First-principles data

We ran N12 on ULi4O5 (I4/m) (+0.75% (001) biaxial strain) and found that its volume per atom is 10 Å^3/atom.
When Al2CuBa (R-3m) is calculated with r²SCAN, the volume per atom is 25 Å^3/atom.
When BiMg2CsSe (Cmcm) is calculated with r2SCAN+rVV10, the volume per atom is 33 Å^3/atom.
When GaPb2SbS5 (Cmc21) is calculated with r²SCAN, the volume per atom is 24 Å^3/atom.
When Nb3O (R-3c) is calculated with r²SCAN, the volume per atom is 15 Å^3/atom.
We ran HSE06 on HgZnCu2La (F222) and found that its volume per atom is 20 Å^3/atom.
We ran r²SCAN on InAl2As3 (I-4m2) and found that its volume per atom is 25 Å^3/atom.
When N2H6Cl2 (Pa-3) is calculated with r2SCAN+rVV10, the volume per atom is 12 Å^3/atom. When N2H6Cl2 (Pa-3) is measured, the volume is 12.20 Å³/atom (291 K, diffraction).
When Cu3Ag5 (P4/mmm) is calculated with SOGGA11, the volume per atom is 16 Å^3/atom.
We ran r2SCAN+rVV10 on ScLa5Se6 (C2/m) and found that its volume per atom is 27 Å^3/atom.
We ran r²SCAN on Ag4TlF7 (P-1) and found that its volume per atom is 15 Å^3/atom.
When Sn2Ge5Pb (R3m) is calculated with HSE03, the volume per atom is 28 Å^3/atom.
When PtB (R-3m) is calculated with r²SCAN, the volume per atom is 12 Å^3/atom. In the lab, PtB (P63/mmc) shows a volume of 9.91 Å³/atom (diffraction).
We ran HISS on PdCo3Ni2 (P-6m2) (-0.5% (11-20) biaxial strain) (remark: doubtful: the run may have ended in a false, metastable or unconverged electronic or spin state) and found that its volume per atom is 13 Å^3/atom.
We ran r²SCAN on stannite CdCu2SiTe4 and found that its volume per atom is 28 Å^3/atom.
We ran r2SCAN+rVV10 on HfIn2S3 (P21/m) and found that its volume per atom is 24 Å^3/atom.
When ordered Cs0.25K0.75Cl (Cmmm) is calculated with MACE-MPA-0 (machine-learned potential), the volume per atom is 35 Å^3/atom.
When Co2Ca3O7 (Cmc21) is calculated with r²SCAN, the volume per atom is 11 Å^3/atom.
When Mg2CsKAs2 (P4mm) is calculated with PET-OMAD-S (machine-learned potential), the volume per atom is 29 Å^3/atom.
When CuSO4 (P21/m) is calculated with r2SCAN+U+rVV10, the volume per atom is 12 Å^3/atom. In the lab, CuSO4 (Pnma) shows a volume of 11.30 Å³/atom (diffraction).
We ran r²SCAN on CoAgS2 (R3m) and found that its volume per atom is 16 Å^3/atom.
When Bi2Sn2PbAu3Pt2Sc5 (P63mc) is calculated with HSE06, the volume per atom is 22 Å^3/atom.
When GaBa4 (I4/m) is calculated with PET-OMAD-S (machine-learned potential), the volume per atom is 47 Å^3/atom.
We ran HSE06 on AlMo2C MAX phase and found that its volume per atom is 13 Å^3/atom.
We ran r²SCAN on Ca3PdGa2 (Pnma) and found that its volume per atom is 26 Å^3/atom.
When CuAu3Sc4 (P4/mmm) is calculated with PBEsol, the volume per atom is 18 Å^3/atom.
We ran r²SCAN on TaY4N5 (C2/m) and found that its volume per atom is 13 Å^3/atom.
When SnCsIBr2 perovskite (P4/mmm) is calculated with r2SCAN+rVV10, the volume per atom is 41 Å^3/atom.
When Ag4ScZr3 (I4mm) is calculated with r2SCAN+SOC, the volume per atom is 20 Å^3/atom.
We ran SG4 on Ta4Mg5 (I4/mmm) and found that its volume per atom is 19 Å^3/atom.
We ran GFN1-xTB (tight binding) on WMo3S6Se2 (Imm2) (remark: doubtful: it relaxed to a cell whose proportions differ from the given one's by over 8%) and found that its volume per atom is 18 Å^3/atom.
We ran PBEsol on BeCdPb2As4 (I-42m) and found that its volume per atom is 26 Å^3/atom.